1. CsNa2CuS2 (I4/mmm): DFT-HSE06 calculated band gap 3.3 eV
2. PbSe (P63/mmc), (11-20) surface plane, 4.2 Å thin film: DFT-HSE06 calculated band gap 1.8 eV; vs expt.: bulk PbSe (Fm-3m): band gap 0.28 eV (direct)
3. GeSiS3 (P21/c): DFT-HSE06 calculated band gap 2.9 eV
4. PdCu (Pmmn): DFT-HSE06 calculated band gap 0.0 eV; vs expt.: PdCu (Pm-3m): band gap 0 eV (metallic, no gap)
5. GdMgPd (P-62m): DFT-r2SCAN calculated band gap 0.0 eV
6. KMgFe(PO4)2 (P21/c): DFT-HSE06 calculated band gap 4.0 eV
7. RbZnAuTe2 (Cmme), biaxially strained by +2.4% in the (010) plane: DFT-HSE06 calculated band gap 2.0 eV
8. NbRh6Sn (P4/mmm): DFT-r2SCAN calculated band gap 0.0 eV
9. YAgSn2Se4 (P2/m): DFT-HSE06 calculated band gap 0.9 eV
10. BaPt2P3 (P21/c): GW (G0W0 from HSE06) calculated band gap 0.5 eV
11. Ba2CuO2Cl (R-3m): DFT-PBEsol calculated band gap 2.3 eV
12. chalcopyrite CdGeAs2, structure relaxed with r2SCAN+rVV10: DFT-HSE06 calculated band gap 0.5 eV; vs expt.: band gap 0.55 eV (chalcopyrite)